DFT results

We ran r2SCAN+rVV10 on Hf0.85Zr0.09Sc0.06O0.788N0.788 glass (remark: a learned potential made the glass) and found that its glass-limit thermal conductivity at 300 K from Cahill's formula is 0.91 W/m·K, its glass-limit thermal conductivity from Cahill's formula for T ≫ ΘD is 1.0 W/m·K, its longitudinal sound velocity vl is 4.86 km s⁻¹ and its S-wave velocity is 2.52 km s⁻¹.
We ran HSE06 + SOC on Pb6S5 (C2/m) and found that its undoped Seebeck coefficient along the third-best conducting direction at 300 K is -72 uV/K, its undoped Seebeck coefficient along the third-best conducting direction at 600 K is -119 uV/K and its undoped Seebeck coefficient along the third-best conducting direction at 900 K is -127 uV/K.
We ran r2SCAN+D3 on CaCu5-type LaNi5 and found that its bulk modulus B0 is 153 GPa. In experiments on it, the bulk modulus is 126.8 GPa (single crystal).
When C2LuO6Tl (C2/c) is calculated with HSE06, the theoretical minimum direct band gap is 5.99 eV, the theoretical band gap including spin-orbit coupling is 5.49 eV and the theoretical SOC-corrected minimum direct gap is 5.68 eV.
When AgAsBa (P63/mmc) is calculated with r2SCAN+rVV10, the K/G is 1.55, the longitudinal sound velocity is 3.91 km s⁻¹, the vt is 2.30 km s⁻¹, the average sound speed v_avg is 2.55 km s⁻¹, the TD is 252 K and the amorphous limit of the lattice thermal conductivity is 0.52 W/m·K.
We ran r2SCAN on MnO3Tc (R3c) and found that its theoretical density is 6.09 g/cm³, its energy relative to the most stable decomposition products is 35 meV atom⁻¹ and its cohesive energy Ec is 5.37 eV atom⁻¹.
We ran r2SCAN+rVV10 on In3NpSc2Se6 (C2/m) and found that its energy above the convex hull is 58 meV atom⁻¹, its cohesive energy Ec is 4.44 eV atom⁻¹, its theoretical density is 5.98 g/cm³ and its formation energy with SOC is -1.297 eV atom⁻¹.
When the (310) face of AlLa2Pd2 (Immm) is calculated with r2SCAN, the γ_surf is 1.10 J/m².